Computed values

Mo₂InCaO₈ (I4̄, no. 82) was studied in HSE, where its largest unsigned sphere-projected magnetic moment among molybdenum sites equals 0.42 μ_B.
TeO₃ (tellurium trioxide) (R3̄c, no. 167) (+6.75% shear strain between [1-100] and [11-20]) was studied in HSE, where its calculated bandgap energy equals 2.9 eV. As measured, unstrained TeO3 (R-3c) has an optical gap of 3.1 eV (at an unstated temperature, by diffuse reflectance).
The point defect Fᵢ in monoclinic sodium hexafluoroscandate was studied in r²SCAN with HSE06 band edges, where its zero-phonon line for electron capture in charge state 0 equals 6.76 eV, its relaxation energy E_rel (electron capture, initial charge 0) equals 2.67 eV, its average phonon energy for electron capture in charge state 0 equals 56 meV, its lower-bound estimate of the Huang–Rhys parameter S for electron trapping in charge state 0 equals 47.8 and its photoluminescence peak energy for radiative recombination of a conduction-band electron with the defect in charge state 0 equals 4.09 eV.
α-sodium monouranate was studied in r²SCAN + spin-orbit coupling, where its intrinsic a-axis thermopower at 900 K equals 934 μV K⁻¹, its thermopower S (undoped, b direction, 900 K) equals 1090 μV K⁻¹ and its intrinsic S_cc(900 K) equals 306 μV K⁻¹.
Within r²SCAN, Ir₃Ru₂Fe (P2₁/m, no. 11) is found to have a DOS at E_F of 0.94 per eV per atom.
Within GGA-PBEsol, InLuSb₂O₈ (Cm, no. 8) is found to have a static dielectric constant ε_0 of 12.
The Zn_Cu–V_O complex in Cu₂O (cuprous oxide) (Pn3̄m, no. 224) was studied in r²SCAN, where its association energy for (Zn_Cu-V_O) (q = +1) from Zn_Cu (q = +1) + V_O (q = 0) (energy cost of separating the pair) equals 0.25 eV, its association energy for (Zn_Cu-V_O) (q = 0) from Zn_Cu (q = 0) + V_O (q = 0) (energy cost of separating the pair) equals 0.12 eV and its association energy for (Zn_Cu-V_O) (q = -1) from Zn_Cu (q = -1) + V_O (q = 0) (energy cost of separating the pair) equals 0.16 eV.
IrSiTe (P2₁/c, no. 14) was studied in HSE, where its calculated bandgap energy equals 1.5 eV.
Within r²SCAN, the Re₂Li₄O₉ (0001) surface (P3̄c1, no. 165) is found to have a surface semilocal IP of 5.87 eV and a surface electron affinity (semilocal DFT) of 3.24 eV.
Within GGA-PBEsol, V₂TiC (Cmcm, no. 63) is found to have a mean atomic volume of 11 Å^3/atom.
The point defect Mg_Ga in GaInO₃ (R3̄, no. 148) was studied in r²SCAN with HSE06 band edges (remark: further charges may be stable), where its spectral width of the emission at T = 300 K (e⁻ capture, initial q = 0) equals 0.62 eV.
Al₄PdNiY₂ (Amm2, no. 38) was studied in r²SCAN, where its volume-normalized absorption cross section of a small nanosphere in water (400–700 nm) equals 18 μm²/μm³ and its volume-normalized absorption cross section of a small nanosphere in water (700–1350 nm) equals 4.9 μm²/μm³.
Within HSE, AuCaSb (R3m, no. 160) is found to have a calculated bandgap energy of 0.0 eV.
Within r²SCAN, Mg2NiCuGa4 (Amm2) is found to have a number of electrons in occupied 3d states per Ni atom of 9.0, a barycentre of the filled part of the Ni 3d band referenced to the Fermi energy of -2.07 eV, a number of electrons in occupied 3d states per Cu atom of 9.7, a barycentre of the filled part of the Cu 3d band referenced to the Fermi energy of -3.93 eV, a number of electrons in occupied 4s states per Ga atom of 1.2 and a barycentre of the filled part of the Ga 4s band referenced to the Fermi energy of -6.68 eV.
Within r²SCAN+U, Sc2AlVO6 (R3) is found to have an energy separation to the next valence band of the same spin of 0.03 eV.
Within r²SCAN, A15 V3Au (Pm-3n) (+1.6% biaxial strain in the (110) plane) is found to have an average DOS within approximately ±0.2 eV of the Fermi level of 1.626 states/eV per atom, an E_strain of 6.710 meV per atom and a direction-averaged in-plane stress σ_ip (positive for tension) of 4.719 GPa.
Zn₅Au₇Sc (Imm2, no. 44) was studied in r²SCAN, where its main component V_zz of the EFG tensor at Sc equals -1.85 ×10²¹ V/m², its EFG asymmetry parameter η at the Sc site equals 0.23, its abs(C_Q) for Sc equals 9.83 MHz and its highest Sc NQR frequency equals 2.09 MHz.
Within r²SCAN+rVV10, K2PbCeBr8 (P2/m) is found to have an E_f of -1.6 eV/atom.
SnPdRh (P6₃/mmc, no. 194) was studied in r²SCAN, where its imaginary part of the interband dielectric function at 3 eV equals 9.6 and its imaginary part of the interband dielectric function at 5 eV equals 9.1.
Within r²SCAN, Ga₄Pt₆Ba (P6̄m2, no. 187) is found to have a free-carrier plasma energy without interband screening of 3.82 eV, a minimum unscreened ħω_p over polarizations of 3.72 eV, a ħω of the lowest plasmon of 12.55 eV, a plasmonic FOM (−Re ε/Im ε) at 633 nm of 0.14, a fraction of incident sunlight absorbed by an opaque specimen of 42 % and a VLT (10 nm film) of 24 %.
Within r²SCAN+rVV10, amorphous Hf₀.₆₈Nb₀.₁₇Si₀.₁₅O₂.₀₈ (remark: a learned potential made the glass) is found to have a constant-volume specific heat (harmonic approximation, 100 K) of 0.133 kJ/(kg K), a constant-volume specific heat (harmonic approximation, 150 K) of 0.198 kJ/(kg K), a constant-volume specific heat (harmonic approximation, 200 K) of 0.251 kJ/(kg K), a constant-volume specific heat (harmonic approximation, 250 K) of 0.291 kJ/(kg K), a constant-volume specific heat (harmonic approximation, 300 K) of 0.321 kJ/(kg K) and a constant-volume specific heat (harmonic approximation, 400 K) of 0.361 kJ/(kg K).
Within r²SCAN, Y2IrGa3 (Cm) is found to have a reflectance at 450 nm of 47 %, a reflectance at 550 nm of 51 %, a reflectance at 633 nm of 54 % and a reflectance at 650 nm of 54 %.
NbGeO₄ (Cmmm, no. 65) (-2% biaxial strain in the (001) plane) was studied in BEEF-vdW, where its mean atomic volume equals 11 Å^3/atom.
Sn₂P₂O₁₂S (Cc, no. 9) was studied in r²SCAN + spin-orbit coupling, where its spin-splitting energy ΔE (VB) equals 0.00 meV and its conduction-band spin splitting Δ_c equals 0.00 meV.